DFT results

trigonal LaRhSbO6 [P312] was studied in DFT (r2SCAN), where its me* (DOS) equals 5.7 m_0, its effective conduction band density of states (300 K) equals 3.4e+20 cm^-3, its energy separation to the next conduction band of the same spin equals 2.34 eV, its energy separation to the opposite-spin conduction band minimum equals 2.14 eV, its hole effective mass mp* equals 3.1 m_0 and its m*_DOS,h equals 2.4 m_0.
Within r²SCAN+U+rVV10, RbCo2RhCl8 [R-3] is found to have a shortest Co–Cl distance of 2.21 Å, a shortest Rh–Cl distance of 2.35 Å and a shortest Rb–Cl distance of 3.53 Å.
hexagonal NdRh6Ge4 [P-6m2] (at p = 16 GPa) was studied in PBEsol+DMFT, where its maximum long-time d-shell magnetic moment in the paramagnetic phase equals 0.049 μ_B, its instantaneous d-shell moment (maximum over sites) equals 1.181 μ_B and its quasiparticle mass enhancement factor m*/mb equals 1.086.
Within r²SCAN+rVV10, monoclinic Ra2NiSb2 [C2/m] is found to have a lightness (L*) of 66, an a* coordinate in CIELAB color space of 3, a yellowness (b*) of 5 and a CIELAB chroma C* of 6.
Within DFT (r2SCAN), Sr2Pt2Al [C2/c] is found to have a stiffness matrix element C44 of 31.1 GPa, a stiffness matrix element C55 of 39.7 GPa, a stiffness matrix element C66 of 35.9 GPa, a stiffness matrix element C15 of -7.1 GPa, a stiffness matrix element C25 of 2.3 GPa and a stiffness matrix element C35 of -7.9 GPa.
Within HSE06 on a learned potential's paths, diffusion of interstitial Se in cubic ordered CdTe0.25Se0.75 [P-43m] (path: the easiest) is found to have an Em of 0.50 eV.
Within r²SCAN+rVV10, rhombohedral Li2ReCl6 [R-3] is found to have a B/G of 1.63, a longitudinal acoustic velocity of 3.09 km s⁻¹, a transverse speed of sound of 1.79 km s⁻¹, a mean acoustic wave velocity of 1.99 km s⁻¹, a θ_Debye of 214 K and a lower limit of lattice thermal conductivity of 0.48 W/(m K).
orthorhombic SrPb2O3 [Pnma] was studied in DFT (r2SCAN), where its ΔEf equals -1.77 eV/atom.
Cr3NiB2 [Fmm2] was studied in r²SCAN + SOC, where its orbital contribution to the Ni magnetic moment with spins oriented along the a axis equals 0.003 μ_B and its orbital moment per Ni atom (M ∥ c) equals 0.009 μ_B.
Within DFT (r2SCAN), orthorhombic LiSrTa2O6(OH) [Ama2] (remark: signs depend on the cell's orientation) is found to have a NLO coefficient d32 of -3.21 pm/V, a NLO coefficient d33 of -3.09 pm/V and a NLO coefficient d31 of -2.90 pm/V.
Within DFT (r2SCAN), Gd4Al4O11 [Pm] is found to have a magnetic ordering (Curie) temperature of 8.9 K, a T_MFA of 19 K, a Curie–Weiss temperature of -8.9 K and a magnon bandwidth of 2.9 meV.
Within DFT (r2SCAN), tetragonal Mg3CuAu12 [P4/mmm] is found to have a Cu-3d N(EF) per eV per Cu atom of 0.070 and an Au-5d N(EF) per eV per Au atom of 0.10.
Within DFT (r2SCAN), rhombohedral ScGaO3 [R3c] is found to have a cell volume per atom of 10.6 Å3/atom.
Within hybrid DFT (HSE06), rhombohedral SrAc2Si2O8 [R-3m] is found to have a calculated direct band gap of 6.15 eV.
Within DFT (r2SCAN), orthorhombic NaAu2Ga4 [Pnma] is found to have a D(EF) of 0.24 per eV per atom.
monoclinic Rb2Sm2ZrSe6 [C2/m] was studied in hybrid DFT (HSE06) (remark: 4f levels left out), where its calculated E_gap equals 2.22 eV.
tetragonal Y3TiPt12 [P4/mmm] was studied in DFT (r2SCAN), where its imaginary part of the dielectric constant due to interband transitions at 0.5 eV equals 23, its imaginary part of the dielectric constant due to interband transitions at 0.75 eV equals 19, its imaginary part of the dielectric constant due to interband transitions at 1 eV equals 18, its imaginary part of the dielectric constant due to interband transitions at 1.25 eV equals 31, its imaginary part of the dielectric constant due to interband transitions at 1.5 eV equals 26 and its imaginary part of the dielectric constant due to interband transitions at 2 eV equals 32.
Within DFT (r2SCAN), Ba2Ag5GaAl4 [Amm2] is found to have a bulk elastic modulus of 61 GPa.
Within DFT (r2SCAN), monoclinic Zr5TiRh6 [C2/m] is found to have a Zr-4d N(EF) per eV per Zr atom of 0.44, a Ti-3d N(EF) per eV per Ti atom of 0.47 and a Rh-4d N(EF) per eV per Rh atom of 0.19.
AuCrS2 [R-3m] (-2% biaxial strain in the (10-10) plane) was studied in DFT (r2SCAN), where its max. Γ phonon freq. (computed cell) equals 452.0 cm^-1, its largest atomic spin magnetic moment equals 2.844 μ_B, its ΔE vs. the undeformed cell equals 11.66 meV per atom and its mean biaxial stress (tension positive) equals -4.922 GPa.
ilmenite-type magnesium metagermanate was studied in hybrid DFT (HSE06), where its calculated E_gap equals 5.94 eV. Measurements on MgGeO3 (Pbca) find an optical gap of 5.68 eV (polycrystal, 295 K, diffuse reflectance).
trigonal NaCuBrI [P3m1] was studied in hybrid DFT (HSE06), where its cell volume per atom equals 31.9 Å3/atom.
Within DFT (PBEsol), hexagonal Laves phase HfFe2 is found to have a current-weighted carrier mean free path ℓ (300 K) of 3.7 nm and a conductivity spin polarization (σ_maj − σ_min)/(σ_maj + σ_min) of 21 %.
orthorhombic Nb2Co2Al [Immm] was studied in SevenNet-0 (machine-learned potential), where its cell volume per atom equals 14.7 Å3/atom.